First-principles data

formula & symmetry & system & method & remark & result & lab value \\
\hline
CaO$_6$Pb$_2$Pt & #65 & at 2.5 GPa & HSE & - & lowest optical phonon frequency at Γ (imaginary shown as negative) 77.41 cm^-1 & - \\
La3Cu2Zn7 & C2/m & (100) surface, 4.4 Å film & HSE & - & electron work function 3.12 eV & - \\
K3Al2As3 & P21/m & interstitial Al, in the growth that favours it most & r2SCAN+rVV10 with HSE06 band edges & - & formation energy (charge +3, Fermi level at VBM) 0.94 eV; formation energy (charge +2, Fermi level at VBM) 1.13 eV; formation energy (charge +1, Fermi level at VBM) 1.66 eV; formation energy (charge 0, Fermi level at VBM) 2.88 eV; formation energy (charge -1, Fermi level at VBM) 4.47 eV & - \\
Br$_4$Cl$_2$Cs$_2$Zr & #12 & - & r2SCAN+rVV10 shifted to the HSE06 gap & - & index of refraction at 40° to the a-axis for a wavelength of 589 nm 1.90; refractive index (589 nm, 38° from c) 1.96; n$_b$(589 nm) 1.97 & - \\
La3ZnAlS7 & P63 & holes & r2SCAN+SOC & - & thermopower at room temperature for a doping level of 1e+18 cm⁻³ 550 μV K⁻¹; thermopower at room temperature for a doping level of 1e+19 cm⁻³ 355 μV K⁻¹; thermopower at room temperature for a doping level of 1e+20 cm⁻³ 179 μV K⁻¹; thermopower at room temperature for a doping level of 1e+21 cm⁻³ 64 μV K⁻¹ & - \\
PtSiZr & #62 & +1.2% uniaxial strain along [100] & r2SCAN+SOC & - & cell volume per atom 16.4 Å³/atom & unstrained PtSiZr (Pnma): volume 16.17 Å³/atom (295 K, diffraction) \\
CaCuO$_6$Pt$_2$ & #12 & - & Boltzmann equation in r2SCAN+U & without scattering by spins & ratio of κ$_{ph}$ along the most conductive direction to that along the least conductive (300 K, Boltzmann equation, r²SCAN+U) 4.33; r2SCAN+U BTE phonon thermal conductivity κ$_{ph}$ in the direction of poorest heat conduction at room temperature 9.33 W/(m·K); mean phonon thermal conductivity κ$_{ph}$ at room temperature calculated using r2SCAN with a Hubbard U correction 22.4 W/(m·K) & - \\
β-Si3N4 & P63/m & C on Si's site next to C on Si's site & HSE & C_Si–C_Si(-4) may not be converged & binding energy of the complex for (C$_{\mathrm{Si}}$-C$_{\mathrm{Si}}$)$^{4-}$ formed from C$_{\mathrm{Si}}^{2-}$ + C$_{\mathrm{Si}}^{2-}$ (positive if bound) 1.40 eV & - \\
BiCCaLa$_2$ & #123 & - & r2SCAN+rVV10 & - & Ca–C nearest-neighbor distance 2.51 Å; La–C nearest-neighbor distance 2.60 Å; La–Bi nearest-neighbor distance 3.62 Å & - \\
La$_2$Rh$_3$Sn & #166 & - & r²SCAN & - & theoretical energy band gap 0.00 eV & - \\
CuF$_4$Ni & #7 & - & r2SCAN+U shifted to the HSE06 gap & - & n(0) 1.55; clamped-ion dielectric permittivity ε(∞) 2.42; RI at 589 nm 1.57; Δn(λ → ∞) 0.040; birefringence Δn at 589 nm 0.043; Abbe number (ν$_d$) 52 & - \\
BaPt4In6 & P-6m2 & - & r²SCAN & - & bulk elastic modulus 106 GPa & - \\
O$_4$PuTl$_2$ & #12 & - & r2SCAN+U & - & largest spin magnetic moment in an atom-centered sphere 1.78 Bohr magnetons & - \\
LaPt$_2$Sn$_2$ & #11 & - & r²SCAN & - & Re(ε) at 633 nm -3.3; Im(ε) at 633 nm 16 & - \\
CdMg$_4$S$_5$ & #119 & hole self-trapping & r²SCAN & - & self-trapping energy 0.08 eV; trap level above the valence band edge 0.54 eV; distortion energy E$_{dist}$ 0.46 eV & - \\
Ba$_3$NiO$_9$Sb$_2$ & #164 & neutral interstitial Cu (Cu$_{\mathrm{i}}$), 30-atom cell & BEEF-vdW & doubtful: the moment doesn't fit the electron count, so bands are partly filled on this k-mesh & net spin magnetic moment per cell 3.126 Bohr magnetons; maximum spin magnetic moment on a single atom 1.575 Bohr magnetons & - \\